| Crystal | Symmetry | Case | Theory | Remark | Result | measured |
|---|---|---|---|---|---|---|
| tetragonal In$_{3}$RhY$_{4}$ | P4/mmm | - | r2SCAN | - | field gradient Vzz (Rh) 2.16 ×10²¹ V/m²; field gradient's asymmetry (Rh) 0.00 | - |
| tetragonal AcMn$_{2}$O$_{8}$Pa | I$\bar{4}$ | - | r2SCAN+U | - | mean electron mass 11.00 electron masses | - |
| Ba2HoSbO6 | Fm-3m | - | r2SCAN | not the ground state | volume 15.0 Å³ per atom | - |
| ScNbFe3Co | R3m | - | revTPSS | - | density 7.84 g/cm³; states at Fermi level 0.76 per eV per atom | - |
| cubic HfO$_{8}$Sr$_{6}$ | Fm$\bar{3}$m | p-type transport | r2SCAN+SOC | - | Seebeck coefficient at 900 K (doping 1e+18 per cm³) 888 μV/K; Seebeck coefficient at 900 K (doping 1e+19 per cm³) 690 μV/K; Seebeck coefficient at 900 K (doping 1e+20 per cm³) 492 μV/K; Seebeck coefficient at 900 K (doping 1e+21 per cm³) 294 μV/K | - |
| Ag3Au12Sb | P4/mmm | - | r2SCAN | - | electrons per atom (filled shells, Ag 4d) 9.9; band centre from the Fermi level (filled shells, Ag 4d) -4.55 eV; electrons per atom (filled shells, Au 5d) 9.8; band centre from the Fermi level (filled shells, Au 5d) -4.31 eV; electrons per atom (filled shells, Sb 5s) 1.9; band centre from the Fermi level (filled shells, Sb 5s) -9.32 eV | - |
| monoclinic LaLi$_{3}$Te$_{6}$Y$_{2}$ | C2/m | - | r2SCAN+rVV10 | - | hole mass (normal to the ab plane) 0.28 m_e; hole mass (along a) 1.5 m_e; hole mass (along b) 1.6 m_e | - |
| orthorhombic In$_{2}$Se$_{3}$ (indium sesquiselenide) | Imm2 | - | HSE06 | - | calculated least direct gap 1.19 eV; calculated band gap with spin-orbit coupling 1.13 eV | In2Se3 (alpha, 3R rhombohedral, R3m): band gap 1.42 eV (single crystal, UV-vis absorption); In2Se3 (phase not stated): smallest direct gap 1.42 eV (direct) |
| orthorhombic BaLi$_{2}$Si | Pmmn | - | r2SCAN | - | quadrupole coupling size (Ba) 19.6 MHz; highest NQR line (Ba) 10.2 MHz; field gradient Vzz (Si) 1.72 ×10²¹ V/m²; field gradient's asymmetry (Si) 0.06 | - |
| antifluorite dicalcium germanide | - | - | r2SCAN shifted to the HSE06 gap | - | refractive index at long wavelengths 3.16; electronic permittivity 9.99; refractive index at 589 nm 2.99; onset of direct absorption at 1 per μm 1.08 eV; calculated onset above band gap 0.05 eV; onset of direct absorption at 10 per μm 1.40 eV | - |
| FeGeO3 clinopyroxene | C2/c | - | r2SCAN+U | - | elastic constant (C46) 8.9 GPa | - |
| orthorhombic AlHf$_{3}$Zr$_{2}$ | Cmmm | - | r2SCAN | - | width of hyperbolic range 0.00 eV; mean interband ε2 from 800 to 2500 nm 50 | - |
| half-Heusler PtSnTi | F$\bar{4}$3m | mobile electrons | r2SCAN+SOC | The undoped crystal's own electrons and holes change the coefficient by 10 μV/K or more up to 10¹⁸ per cm³ at 600 K and up to 10¹⁹ at 900 K, and the second set's often at heavier doping and lower temperature too. Those values hang on the gap, and on giving electrons and holes the same relaxation time | Seebeck coefficient at 600 K (doping 1e+18 per cm³) -742 μV/K; Seebeck coefficient at 600 K (doping 1e+19 per cm³) -555 μV/K; Seebeck coefficient at 600 K (doping 1e+20 per cm³) -360 μV/K; Seebeck coefficient at 600 K (doping 1e+21 per cm³) -184 μV/K | - |
| trigonal AlMgPb$_{2}$Y | P3m1 | - | r2SCAN | - | density 6.765 g/cm³; mean distance to the nearest neighbour 2.907 Å; lattice constant a 4.609 Å; lattice constant c 7.399 Å; mean distance from the Pb site to its 7 nearest neighbours 2.998 Å | - |
| rhombohedral Al$_{2}$As$_{3}$Ga$_{2}$Sb | R3m | - | r2SCAN | - | lattice constant a 4.094 Å; lattice constant c 40.19 Å; density 4.611 g/cm³; mean distance to the nearest neighbour 2.477 Å | - |
| orthorhombic BrI$_{2}$InSr | Cmcm | - | r2SCAN+rVV10 shifted to the HSE06 gap | - | onset of direct absorption at 1 per μm 3.96 eV; calculated onset above band gap 0.47 eV; onset of direct absorption at 10 per μm 4.36 eV; direct absorption at 589 nm 0.00 per μm; efficiency of an ideal solar cell 0.5 μm thick by direct absorption 0.1 % | - |